DFT results

| compound | symmetry | system | lab value | method | remark | result |
|---|---|---|---|---|---|---|
| indium(I) tetrafluoroborate | No. 121 | - | - | GGA-PBEsol | - | hole mass (harmonic mean over directions) 3.100 m_e; shear modulus (Hill average) 2.91 GPa; Young's modulus (Hill average) 8.28 GPa; elastic constant C11 20.41 GPa; elastic constant C12 19.17 GPa |
| TiSe5 | Cmcm | - | - | rev-vdW-DF2 | - | shear modulus (Hill average) 14.19 GPa; Young's modulus (Hill average) 36.81 GPa; Poisson's ratio (Hill average) 0.298 |
| Ti3Ru2Zn | No. 123 | - | - | r²SCAN | - | unscreened plasma energy of free electrons 2.79 eV; least unscreened plasma energy over polarisations 2.70 eV; lowest plasmon 13.85 eV; sunlight absorbed by an opaque piece 43 %; daylight through a 10 nm film 17 %; width of hyperbolic range 0.00 eV |
| Mn4Ni15Sb | No. 123 | - | - | r²SCAN | - | nearest neighbours (Mn–Ni) 2.49 Å; nearest neighbours (Ni–Ni) 2.49 Å; nearest neighbours (Ni–Sb) 2.54 Å |
| TaV6Ru5 | No. 71 | - | - | r²SCAN | - | magnetisation 0.15 T; spin polarisation at Fermi level 60 % |
| NiRh3 | No. 47 | - | - | r²SCAN | - | interband ε2 (0.5 eV) 163; interband ε2 (0.75 eV) 121; interband ε2 (1 eV) 92; interband ε2 (1.25 eV) 63; interband ε2 (1.5 eV) 51; interband ε2 (2 eV) 29 |
| FeNbTe2 | No. 53 | - | volume 22.38 Å³/atom (diffraction) | r²SCAN+rVV10 | - | volume 23.6 Å³ per atom |
| TiRuIr2 | No. 123 | - | - | r²SCAN | - | calculated band gap with spin-orbit coupling 0.00 eV |
| Pb5ZrTi4O15 | Cmm2 | Al on Zr's site, in the growth that favours it most | - | r²SCAN with HSE06 band edges | further charges may be stable | formation energy with Fermi level in mid gap 0.12 eV |
| MnSbO4 | No. 65 | - | - | r²SCAN+U | - | rms displacement along one axis at 0 K (Mn) 0.038 Å; rms displacement along one axis at 0 K (Sb) 0.029 Å; rms displacement along one axis at 0 K (O) 0.054 Å |
| BeGeP2 | I-42d | interstitial H | - | r²SCAN with HSE06 band edges | - | emission width at 300 K (hole capture at charge -1) 0.38 eV |
| LiEuPS4 | No. 142 | - | - | r²SCAN | - | electron mass (in the ab plane) 1.5 m_e; electron mass (along c) 4.2 m_e |
| BaSr2CaTe4 | No. 10 | - | - | r²SCAN+rVV10 | - | elastic constant (C11) 64.3 GPa; elastic constant (C12) 18.7 GPa; elastic constant (C13) 26.1 GPa; elastic constant (C22) 64.3 GPa; elastic constant (C23) 26.2 GPa; elastic constant (C33) 57.6 GPa |
| strontium cobalt vanadate | No. 110 | T/K = 300 | - | r²SCAN+U | - | frequency below which heat is carried (50%) 44 cm-1; frequency below which heat is carried (90%) 234 cm-1 |
| La3ZrSb5 | No. 193 | - | - | r²SCAN+rVV10 | - | mean phonon frequency (La) 101 cm-1; mean phonon frequency (Zr) 155 cm-1; mean phonon frequency (Sb) 108 cm-1 |
| LaIr2GaSi | No. 107 | - | - | HSE | - | density of states within about 0.2 eV of the Fermi level 0.345 states/eV per atom |